First-principles data

At the r2SCAN, averaged at 300 K level, Ga₃AlO₆ (R3, #146) shows an average hole effective mass of 2.10 mₑ.
According to PBE, PrPt2 (Fd-3m) has a D_calc of 14.65 g cm⁻³, an E_compound − E_competing phases of -59 meV per atom and an electronic DOS g(E_F) of 0.29 per eV per atom.
At the HSE06+D3 level, phosphorus oxybromide (POBr₃) (Pnma, #62) shows a net spin moment of 0.00 Bohr magnetons per atom.
According to GW (G0W0 from r2SCAN), RbCdAs₃O₆ (Ama2, #40) has a calculated energy gap of 4.87 eV.
According to PBE, KZrS₂ (P6₃/mmc, #194) has a spin polarization of the current (negative for minority spin) of 18 %.
According to r2SCAN+rVV10, PbGeTe2 (Cm) has a net spin moment of 0.00 Bohr magnetons per atom.
At the r2SCAN level, YCuZnP₂ (P3m1, #156) shows a static ε_r of 25.0.
At the PBE level, Ti₂FeCoSb₂ (I4̄2d, #122) shows a maximum local magnetic moment of 1.05 Bohr magnetons, a magnetisation μ_0M of 0.11 T, a magnitude of the spin polarization at the Fermi level of 73 % and an energy of the lowest non-ferromagnetic order relative to the ferromagnetic state of 12 meV per magnetic atom.
At the PBEsol+DMFT at 600 K with a fixed double counting, paramagnetic level, TiMnCoSn (R3̄m, #166) (double counting: fixed, kelvin: 600) shows a DMFT bandgap E_g in the PM phase of 0.0 eV, a mass enhancement m*/m from DFT+DMFT of 1.5, a DMFT Sommerfeld coefficient per mole of formula units of 4.0 mJ/(mol K²), a largest PM-state long-lived site magnetic moment along one axis calculated with DMFT of 0.3 Bohr magnetons and a largest instantaneous local magnetic moment along one axis from DMFT of 1.92 Bohr magnetons.
At the r2SCAN+rVV10 level, LiAgRa₂F₆ (Fm3̄m, #225) shows a net spin moment of 0.00 Bohr magnetons per atom.
At the r2SCAN level, BaLaCo4P4 (P4/mmm) shows a calculated energy gap of 0.00 eV.
At the HSE06 level, LiCuGa₂Te₄ (I4̄, #82) shows a calculated energy gap of 1.81 eV.
According to the Bethe-Salpeter equation (on r2SCAN's bands), YAuO₂ (R3̄m, #166) has a S_1 exciton binding energy (BSE) of 0.242 eV and an energy offset ΔE of the lowest optically bright exciton from the lowest singlet state of 0.000 meV.
At the r2SCAN level, AgI (F-43m) shows a volume per atom of 35.4 A^3/atom. In experiments on AgI (F-43m), the volume is 34.31 Å³/atom (diffraction).
According to HSE06, CdHSeF (P6cc, #184) has a calculated direct gap E_g^dir of 1.70 eV.
At the GFN1-xTB (tight binding) level, W₄S₃Se₄Te (Cm, #8) (remark: doubtful: it relaxed to a cell whose proportions differ from the given one's by over 8%) shows an electron effective mass of 0.63 mₑ.
At the the RPA on the volume (on PBEsol's orbitals) level, NaGeSbO₅ (C2/c, #15) shows a RPA atomic volume of 12.27 A^3/atom. In the lab, it shows a volume of 12.21 Å³/atom (diffraction).
According to LDA (VWN), CaRu₂P₂ (I4/mmm, #139) has a DOS within ~0.2 eV of E_F of 0.286 states/eV per atom.
According to r2SCAN, InTa(PO₄)₂ (P2₁/c, #14) has an E_form of -2.45 eV/atom.
At the r2SCAN+rVV10 level, YGeI (P3̄m1, #164) shows a net spin moment of 0.00 Bohr magnetons per atom.
At the r2SCAN level, BaAl₄ (I4/mmm, #139) shows an electrical resistivity at 300 K of 23.2 μΩ cm.
According to r2SCAN, TaNiAgZn (P4mm, #99) (at 8 GPa) has a DOS within ~0.2 eV of E_F of 0.669 states/eV per atom.
According to PBE, Lu₂Hf₂BS₃ (R3̄m, #166) (spin polarization neglected) has a D_calc of 9.54 g cm⁻³, a cohesive energy of the solid of 6.03 eV/atom and an electronic DOS g(E_F) of 0.33 per eV per atom.
At the PBE0@PBE level, zinc-blende InP (F-43m) shows a calculated energy gap of 1.99 eV. In experiments on it, the band gap is 1.35 eV (sphalerite, at Γ).
At the r2SCAN+rVV10 level, ThIrSi₃ (I4mm, #107) shows an E_form of -0.86 eV/atom.
According to PET-OMAD-S (machine-learned potential), ferroelectric lithium tantalate has a C44 of 96.69 GPa, a Hill-averaged Poisson ratio of 0.217, an aggregate compressional wave velocity V_P of 5.752 km s⁻¹, a polycrystalline transverse sound velocity of 3.459 km s⁻¹ and a Debye temperature (elastic) of 520.2 K. Measurements on it find a C44 of 94 GPa (single crystal, 298 K), a Poisson's ratio of 0.207 (trigonal, 298 K, Hill average of measured adiabatic single-crystal elastic constants), a longitudinal speed of sound of 6.19 km/s (acoustic velocity for backward Brillouin scattering), a transverse speed of sound of 3.6 km/s and a Debye temperature of 452 K (single crystal, diffraction).
At the PBE level, AlB2-type TaB2 (P6/mmm) shows an E_form of -0.65 eV/atom. Experimentally, it has a formation enthalpy of -50 kcal/mol, or -0.723 eV/atom (298 K).
At the PBEsol level, Mn_Cu (site 2 of 4) in Au₃Ag₂Cu₇ (P4̄m2, #115) (7.14% Mn substitution) (remark: doubtful) shows a DOS within ~0.4 eV of E_F of 0.327 states/eV per atom.
At the PBEsol level, OsRhAs₂ (Pmn2₁, #31) shows a D_calc of 11.98 g cm⁻³ and an electronic DOS g(E_F) of 0.28 per eV per atom.
At the r2SCAN level, BaTaNbO₆ (Pmc2₁, #26) shows a hydrostatic piezoelectric charge coefficient of 18.3 pC/N, a maximum shear-mode piezoelectric charge coefficient of 62.9 pC/N and a maximum thickness-shear electromechanical coupling coefficient k² of 22.4 %.
At the PBE+D3(BJ) level, an isolated sheet of BiSbSTe₂ (parallel-stacked bilayer, Te on top of S) shows an interlayer binding energy E_b of the two sheets of 0.223 J m-2.
At the PBEsol level, L12 HfRh₃ shows an E_form of -0.73 eV/atom.